{"compound": "tetragonal Br5CsPb2", "space_group": "I4/mcm", "method": "vdW-DF-cx, Reuss's bound, as under hydrostatic pressure", "K_0 [GPa]": 15, "measured": "bulk modulus 11.5 GPa (tetragonal layered, high-pressure diffraction)"}
{"compound": "Al3Co2Ni", "space_group": "C2/m", "method": "PET-OMat-S (machine-learned potential)", "K_0 [GPa]": 152}
{"compound": "ordered La4As2.5P0.5", "space_group": "I-4", "method": "r2SCAN+rVV10", "K_0 [GPa]": 69}
{"compound": "Cu2Hf3Se8Tl2", "space_group": "C2/m", "method": "r2SCAN+rVV10", "K_0 [GPa]": 39}
{"compound": "Ba5Ga3Al2Sn", "space_group": "P-6m2", "method": "r²SCAN", "K_0 [GPa]": 30}
{"compound": "Ge2Pd4Y", "space_group": "P42/mnm", "method": "r²SCAN", "K_0 [GPa]": 144}
{"compound": "BaPd6Ge4", "space_group": "P-6m2", "method": "r²SCAN", "K_0 [GPa]": 128}
{"compound": "Y4Fe6NiSi9", "space_group": "C2", "method": "r²SCAN", "K_0 [GPa]": 120}
{"compound": "B6Ba2O12Sr", "space_group": "R-3c", "method": "r²SCAN", "K_0 [GPa]": 50}
{"compound": "rocksalt PbSe", "method": "optB86b-vdW", "K_0 [GPa]": 52, "measured": "bulk modulus 48.5 GPa"}
{"compound": "Al4Mg", "space_group": "Immm", "method": "r²SCAN", "K_0 [GPa]": 74}
{"compound": "La2Se6Tl3Y", "space_group": "C2/m", "method": "PBEsol", "K_0 [GPa]": 42}
{"compound": "F6GaLiRb2", "space_group": "Fm-3m", "method": "r²SCAN", "K_0 [GPa]": 51}
{"compound": "MgScIrGe", "space_group": "F-43m", "method": "PBEsol", "K_0 [GPa]": 134}
{"compound": "GePtS4", "space_group": "C2/m", "method": "r2SCAN+rVV10", "K_0 [GPa]": 47}
{"compound": "Cl3LiPb", "space_group": "Cmcm", "method": "r2SCAN+rVV10", "K_0 [GPa]": 38}
{"compound": "C10H22O2Sn", "space_group": "P-1", "method": "r2SCAN+rVV10", "K_0 [GPa]": 10}